At the r2SCAN meta-GGA level, MgZr2N3 (Pnma) shows a smallest eigenvalue of the plasma frequency tensor of 3.96 eV, a second-highest principal plasma energy divided by the highest of 0.72, a fraction of incident solar radiation absorbed by a flat surface of 49 %, a luminous transmittance in daylight (10 nm film) of 84 %, a plasmonic quality factor −ε_1/ε_2 at 633 nm of 0.36 and a spectral reflectance at 633 nm of 40 %.

At the GGA-PBEsol level, FeCu3Sb4Te4 (Pm) (remark: not the ground state) shows a magnetic moment per atom of 0.21 μB/atom.

According to PBEsol+SOC, Fe3Sn (P63/mmc) (spins parallel) has a theoretical band-gap energy of 0.00 eV.

At the r2SCAN meta-GGA level, Eu2Ni2Si (Immm) shows a Ni–Si nearest-neighbor distance of 2.35 angstrom and a Eu–Ni nearest-neighbor distance of 3.00 angstrom.

According to r2SCAN+rVV10, KPtCl6 (C2/c) has a platinum site moment of 0.15 μB.

At the r2SCAN meta-GGA level, cadmium silicon phosphide (I-42d) shows a κ_lat along the a axis at room temperature from the phonon Boltzmann equation in r2SCAN of 13.09 W/mK, a lattice thermal cond. κ_latt ∥ b (T = 300 K, r2SCAN, Boltzmann eq.) of 13.09 W/mK, a κ_L along c at room temperature (r2SCAN-BTE) of 12.00 W/mK, a κ-weighted median phonon MFP (r2SCAN, BTE, 300 K) of 390.6 nm, a r2SCAN-BTE orientationally averaged lattice thermal conductivity at room temperature in the isotopically pure limit of 13.06 W/mK and a proportion of heat-carrying phonon scattering due to four-phonon interactions in an r2SCAN BTE calculation at room temperature of 11.8 %. Experimentally, CdSiP2 (I-42d) has a thermal conductivity of 13.6 W/(m K) (295 K) and a thermal conductivity of 13.6 W/(m K) (chalcopyrite, single crystal).

According to r2SCAN meta-GGA, YPd14Sn (P4/mmm) has a bare Drude plasma energy of 3.70 eV, a minimum Drude plasma frequency over polarization directions of 3.25 eV, a plasmonic quality factor −ε_1/ε_2 at 633 nm of 0.50, a solar absorptance α_s (opaque) of 34 %, a visible light transmittance of a 10 nm film of 26 % and a bandwidth of hyperbolic dispersion of 0.00 eV.

According to r2SCAN+rVV10, AgMg2InTe4 (I-42m) has a m*_DOS (electrons) of 0.17 mₑ, an effective density of states at the conduction band edge at room temperature of 1.7e+18 cm⁻³, an energy separation between the two lowest conduction bands of 1.03 eV, a valence-band hole effective mass of 0.77 mₑ, a hole density-of-states effective mass of 2.5 mₑ and an effective valence band density of states (300 K) of 1e+20 cm⁻³.